Calculated properties

SrLa2Ta2N6 (I4/mmm, No. 139); r2SCAN, of the electrons alone, at long wavelengths; index of refraction (n) 3.025; birefringence 0.530
LaSb3 (Pm-3m, No. 221); PBEsol with the coupling to phonons; γ 11.07 mJ/(mol K²)
(11-20)-oriented InAlO3 surface (R3m, No. 160), film thickness 4.9 Å; WC; CBM depth below vacuum 4.95 eV
Ge2SiC (P-4m2, No. 115); PET-MAD-S 1.6 (machine-learned potential); atomic volume 16.4 Å³ per atom
zinc(II) selenide, (110) plane strained biaxially by +2%; GW (G0W0@PBE); calculated Eg^dir 2.111 eV; vs observed: unstrained ZnSe (F-43m): band gap = 2.8 eV (bulk)
LaSbF8 (P-1, No. 2); r2SCAN meta-GGA; mass per unit volume 3.24 g/cc; cohesive energy of the solid 4.59 eV atom⁻¹
ordered In0.5Ga0.25Al0.25N (Pc, No. 7), (001) plane strained biaxially by -0.8%; DFT (PBEsol); atomic volume 12.8 Å³ per atom
Hf4CoZn3 (Im-3m, No. 229); r2SCAN meta-GGA; largest atomic magnetic moment 1.72 μB; saturation magnetization 0.00 T; modulus of the electron spin polarization P(EF) 0.0 %; lowest energy among non-FM spin configurations, referenced to FM -39 meV per magnetic atom
ZnBe4S5 (I-4, No. 82), temperature: 300, bands: hse06, carriers: holes, doping: 19; derived from HSE06 and from r2SCAN's bands fitted to HSE06's (with spin-orbit coupling); bandgap calculated with spin–orbit coupling (SOC) 4.15 eV
ErZrOs2 (P4/mmm, No. 123); DFT (PBEsol); mass per unit volume 14.93 g/cc; density of states at the Fermi energy 0.44 per eV per atom
RbCuWS4 (I-4, No. 82); r2SCAN+rVV10; ΔHf -0.86 eV atom⁻¹
BaNi2Ge (R-3m, No. 166); r2SCAN meta-GGA; ΔHf -0.38 eV atom⁻¹
La2PdPtGe6 (P4mm, No. 99); isotropic Eliashberg theory in PBEsol; Tc (isotropic Migdal–Eliashberg) 0.0 K
ZrGeO4 (I41/amd); r2SCAN meta-GGA; mass per unit volume 5.35 g/cc; decomposition energy ΔEd (compound minus competing phases) 20 meV atom⁻¹; cohesive energy of the solid 6.27 eV atom⁻¹
CaSnSiS4 (P21); r2SCAN+rVV10 with independent particles and HSE06's gap, at 589 nm; birefringence Δn at 589 nm for a photon energy below the direct gap 0.052; n at 589 nm (for ħω < direct Eg) 2.79
PbLuCuSe3 (Cmcm); r2SCAN meta-GGA; net magnetic moment μ 0.00 μB/atom
CuGe2P3 (Imm2, No. 44); HSE06+D3; atomic volume 18.5 Å³ per atom
silver hexafluorogermanate (P-31m, No. 162); r2SCAN+D4; mass per unit volume 5.38 g/cc; decomposition energy ΔEd (compound minus competing phases) -32 meV atom⁻¹
ThAl2Ge2 (P-3m1); r2SCAN meta-GGA; logarithmic average phonon frequency ω_log in r2SCAN 11.0 meV; r2SCAN London penetration depth λL in the clean limit 55 nm; clean-limit coherence length (r2SCAN) 514 nm; Fermi-surface variation of the superconducting energy gap Δ calculated with r2SCAN 37 %; λ⟨ω²⟩ (r2SCAN) 161 meV²
lithium borocarbide (P6_3/mmc, No. 194), under 6 GPa pressure; PET-MAD-S 1.6 (machine-learned potential); frequency of the lowest Γ-point optical mode (negative values denote imaginary frequencies) 187.1 1/cm; direction-averaged lattice contribution to the thermal conductivity at 300 K 88.66 W/(m·K); κL (⊥ c, 300 K) 122.0 W/(m·K); κL along the c axis at 300 K 21.92 W/(m·K); Tr(κL)/3 at 300 K with zero isotopic mass variance 104.4 W/(m·K)
MgCdSn2O6 (R3), neutral Cd-on-Mg antisite, 40-atom cell; r2SCAN meta-GGA; average outward displacement of the defect's nearest neighbors 0.108 angstrom; largest displacement magnitude among host-lattice atoms 0.163 angstrom
LaPdBi (P4/nmm, No. 129); r2SCAN meta-GGA; calculated Eg 0.00 eV; vs observed: LaPdBi (F-43m): band gap = 0.05 eV (polycrystal, Arrhenius slope of high-temperature resistivity)
BaSrZrSnO6 (F-43m, No. 216); r2SCAN meta-GGA; net magnetic moment μ 0.00 μB/atom
ordered In0.5Al0.5P (P-4m2, No. 115), -3.6% uniaxial deformation along [100]; DFT (PBEsol) (remark: without LO-TO splitting); highest phonon wavenumber at q = 0 (without LO–TO splitting) 427 1/cm
BaCa2Pt3 (Cmcm); r2SCAN+rVV10; mass per unit volume 9.02 g/cc; decomposition energy ΔEd (compound minus competing phases) 72 meV atom⁻¹; cohesive energy of the solid 5.01 eV atom⁻¹; density of states at the Fermi energy 0.11 per eV per atom
TiNbRu2 (P4/mmm, No. 123); TPSS; mean density of states in a window of roughly ±0.2 eV centred on EF 0.731 states/eV per atom; average electron speed at the Fermi level 3.535 10⁵ m/s
TiVH (P4/nmm), double counting: fixed, kelvin: 600; PBEsol+DMFT at 600 K with a fixed double counting, paramagnetic; DMFT spectral gap in the paramagnetic state 0.0 eV; DMFT mass enhancement 1/Z 1.3; DMFT-calculated electronic heat capacity coefficient per f.u. 9.2 mJ/(mol K²); largest persistent on-site moment along one axis in the paramagnetic DMFT solution 0.3 μB; largest DMFT instantaneous on-site magnetic moment (z component) 1.93 μB
Pa2Ga (I4/mcm, No. 140); DFT (PBE); mass per unit volume 12.60 g/cc; decomposition energy ΔEd (compound minus competing phases) 35 meV atom⁻¹; cohesive energy of the solid 5.67 eV atom⁻¹; density of states at the Fermi energy 2.25 per eV per atom
Ta3WH4 (P2/m); r2SCAN meta-GGA; atomic volume 9.9 Å³ per atom
CaCdC2O6 (R-3, No. 148); DFT (PBEsol); mass per unit volume 3.831 g/cc; ⟨dNN⟩ 1.498 angstrom; cell parameter a 4.977 angstrom; lattice parameter c 16.52 angstrom; mean interatomic distance between calcium and its 6 nearest neighbouring atoms 2.339 angstrom; mean interatomic distance between cadmium and its 6 nearest neighbouring atoms 2.305 angstrom
ordered Hf0.5Ti0.5O2 (C2/m, No. 12); DFT (PBEsol); cell parameter a 10.76 angstrom; cell length b 3.869 angstrom; lattice parameter c 7.725 angstrom; mass per unit volume 6.430 g/cc; ⟨dNN⟩ 1.957 angstrom; conventional unit-cell parameter β 111.1 °; vs observed: Hf0.5Ti0.5O2 (Pbcn): density = 7.21 g/cm³
BaRhF8 (P-1, No. 2); r2SCAN meta-GGA; atomic volume 13.8 Å³ per atom